DFT results

Formula  Space group  System  Method  Remark  Result  observed
θ-tantalum mononitride  P-6m2, hexagonal  -  PBEsol  -  minimum optical phonon frequency ω_min at the Γ point (imaginary modes negative) 532.6 cm^-1  -
SrLaNi3As3O  P4/nmm, tetragonal  -  r2SCAN  -  plasma frequency anisotropy ωp,mid/ωp,min 15.5  -
Mg3Pt4Cd  P4/mmm, tetragonal  -  r2SCAN  -  cell volume per atom 15.9 Å³/atom  -
Ba2AsBr  R-3m, rhombohedral  -  r²SCAN+rVV10  -  pressure dependence of the mean index of refraction d⟨n⟩/dP 36.07 10⁻³ per GPa; maximum stress-optic coefficient 14.68 per TPa; maximum acousto-optic figure of merit M2 for longitudinal waves 81.4 10⁻¹⁵ s³/kg  -
KNaRhH5  Amm2, orthorhombic  -  r2SCAN  -  calculated density 2.68 g/cm³; crystal binding energy relative to isolated atoms 2.71 eV/atom  -
KBaAl2Si2  P-3m1, trigonal  -  r2SCAN  -  calculated density 2.83 g/cm³; energy above the convex hull of competing phases 31 meV/atom; crystal binding energy relative to isolated atoms 3.51 eV/atom; DOS at EF 0.29 per eV per atom  -
HfNbC  R3m  -  AM05  doubtful: it includes the strain energy of another functional's geometry  enthalpy of formation -0.59 eV/atom  -
CuBeScS3  R3m  -  r2SCAN  -  net magnetic moment μ 0.00 Bohr magnetons per atom  -
B1 rubidium chloride  -  at 2 GPa  PBEsol  without LO-TO splitting  ω_max(Γ) 141 cm^-1  RbCl (Fm-3m): highest zone-centre phonon = 118 cm⁻¹ (film, far-infrared transmission)
Ta2WCu  P4/mmm, tetragonal  -  PBEsol  -  theoretical band gap Eg 0.00 eV  -
ScS  P63/mmc  -  PBEsol  -  net magnetic moment μ 0.00 Bohr magnetons per atom  -
AlWCO  P3m1, trigonal  -  LAK  -  enthalpy of formation -0.76 eV/atom  -
PbTm2S4  Pnma  -  r2SCAN  -  enthalpy of formation -1.92 eV/atom  -
TiNi2Pt  Fm-3m, cubic  -  PBEsol  -  cell volume per atom 12.7 Å³/atom  -
gamma-cuprous iodide  -  -  GFN1-xTB (tight binding)  -  Voigt–Reuss–Hill shear modulus 16.99 GPa; Young's modulus (Voigt–Reuss–Hill average) 46.07 GPa; elastic tensor component C11 66.54 GPa; elastic tensor component C12 46.50 GPa; elastic tensor component C44 24.20 GPa; νH 0.356  C11 = 45.1 GPa (sphalerite), C12 = 30.7 GPa (sphalerite), C44 = 18.2 GPa (sphalerite)
6H-carborundum  -  (11-20) in-plane biaxial strain of +2.4%  PBEsol  -  minimum optical phonon frequency ω_min at the Γ point (imaginary modes negative) 136.7 cm^-1; average κL at 300 K 262.1 W m-1 K-1; lattice thermal conductivity perpendicular to the c axis at 300 K 301.3 W m-1 K-1; lattice thermal conductivity in the c direction at 300 K 183.8 W m-1 K-1; direction-averaged lattice contribution to the thermal conductivity at 300 K with every element isotopically pure 289.7 W m-1 K-1  unstrained SiC (6H, P63mc): thermal conductivity = 4.9 W/(cm K) (298 K), thermal conductivity = 490 W/(m K) (in the basal plane, 298 K), thermal conductivity = 273 W/(m K) (single crystal, along c, 300 K, semi-insulating)
AlGa2Sb3  P3m1, trigonal  -  r2SCAN  -  incompressibility 54 GPa  -
Y2Pt  Pnma, orthorhombic  -  LDA  -  calculated density 8.78 g/cm³; DOS at EF 0.99 per eV per atom  -
RbTl4F5  I4/m, tetragonal  -  r2SCAN  -  theoretical lowest direct bandgap 3.12 eV  -
CsNa3I4  Pm-3m, cubic  -  PBEsol  -  Voigt–Reuss–Hill shear modulus 6.22 GPa; Young's modulus (Voigt–Reuss–Hill average) 16.18 GPa; max. Γ phonon freq. (computed cell) 128.8 cm^-1; νH 0.301; longitudinal wave velocity of the polycrystalline aggregate 2.470 km/s; transverse wave speed cT in a polycrystalline solid 1.317 km/s  -
Ta5WTe2  P4mm, tetragonal  compare: mixture  PBE  -  PBE-optimized volume 21.11 Å³/atom; energy of formation calculated with the PBE functional -0.145 eV/atom  -
RuRh4Ga5  P4/m, tetragonal  -  r2SCAN  -  calculated density 10.60 g/cm³; energy above the convex hull of competing phases 0 meV/atom; crystal binding energy relative to isolated atoms 4.91 eV/atom; DOS at EF 0.21 per eV per atom  -
Cu3Mn2O4F2  P-1, triclinic  -  r²SCAN+rVV10  -  net magnetic moment μ 0.00 Bohr magnetons per atom  -
MoCrB4  R-3m, rhombohedral  -  r2SCAN  -  calculated density 6.11 g/cm³; energy above the convex hull of competing phases 68 meV/atom; crystal binding energy relative to isolated atoms 5.98 eV/atom; DOS at EF 0.33 per eV per atom  -
Mg2Si (dimagnesium silicide)  Fm-3m, cubic  +0.8% [111] uniaxial strain  B3LYP  -  theoretical min. direct gap 3.031 eV  unstrained Mg2Si (Fm-3m): smallest direct gap = 2.17 eV
Ti5B4N3  P-3m1, trigonal  -  PBE  -  theoretical band gap Eg 0.00 eV  -
CsSnI2Cl  Pnma, orthorhombic  -  r²SCAN+rVV10  -  max(⟨me*⟩, ⟨mh*⟩) 0.92 m0  -
ZrSSe  -  sheet  HSE06@PBE  -  theoretical band gap Eg 1.65 eV  -
Pd2SnTe3Se3  R3, rhombohedral  -  r²SCAN+rVV10  -  calculated density 7.34 g/cm³; energy above the convex hull of competing phases 65 meV/atom; crystal binding energy relative to isolated atoms 3.42 eV/atom; DOS at EF 0.30 per eV per atom  -
MnIrAs  Pnma  double counting: fixed, kelvin: 600  PBEsol+DMFT at 600 K with a fixed double counting, paramagnetic  -  theoretical paramagnetic-phase band gap from dynamical mean-field theory 0.0 eV; maximum single-axis long-lived local moment of the paramagnetic phase from DMFT 3.7 μ_B; maximum instantaneous local moment along a single axis (DMFT) 3.78 μ_B  -
Tl2MnF6  F-43m, cubic  -  PBE+U  -  largest atom-resolved magnetic moment 4.21 μ_B; net magnetization 0.00 T; energy advantage of parallel spin alignment over the best alternative arrangement -23 meV per magnetic atom  -
Hf2TaNbC4  Imma, orthorhombic  62% unlike-species pairs, Imma ordering  PET-MAD-S 1.6 (machine-learned potential)  -  Voigt–Reuss–Hill shear modulus 166.8 GPa; Young's modulus (Voigt–Reuss–Hill average) 408.8 GPa; max. Γ phonon freq. (computed cell) 709.8 cm^-1; E − E(P2/m ordering) 5.460 meV/atom; νH 0.225; longitudinal wave velocity of the polycrystalline aggregate 6.255 km/s  -